First-principles data

- NaTe in R3m, rhombohedral: HSE06 mean atomic volume 32 Å^3/atom
- PtN2 in Pa-3, -0.8% biaxial strain in the (001) plane: r2SCAN mean atomic volume 9 Å^3/atom
- Na₃MnCl₅ in I4/mcm, tetragonal: PET-OMat-S (machine-learned potential) mean atomic volume 25 Å^3/atom
- LaCuO₃ in R3̄c, rhombohedral, uniaxial [0001] strain of -1.2%: r2SCAN mean atomic volume 11 Å^3/atom [expt.: unstrained LaCuO3 (R-3c): volume = 11.54 Å³/atom (diffraction)]
- Mn₂Fe₂Ni₃ in R3m, rhombohedral, 10 GPa: MEAM (force field) mean atomic volume 11 Å^3/atom
- ZnMoN2 in P63/mmc: LDA mean atomic volume 9 Å^3/atom
- γ-TaNO, (001) biaxial strain, ε = -1.6%: CHGNet 0.3.0+D3(BJ) (machine-learned potential) mean atomic volume 13 Å^3/atom [expt.: unstrained TaNO (C2/m): volume = 13.51 Å³/atom (diffraction)]
- Li3(O2)F in R-3c: rev-vdW-DF2 mean atomic volume 8 Å^3/atom
- B2 RhGa in Pm-3m: MS2 mean atomic volume 14 Å^3/atom [expt.: volume = 13.55 Å³/atom (diffraction)]
- Ti₆In₂N in P4/mmm, tetragonal: PET-OMat-S (machine-learned potential) mean atomic volume 16 Å^3/atom
- Co2NbSi in I4/mmm: r2SCAN mean atomic volume 13 Å^3/atom
- SrIr2Ga3 in Cmcm: r2SCAN mean atomic volume 19 Å^3/atom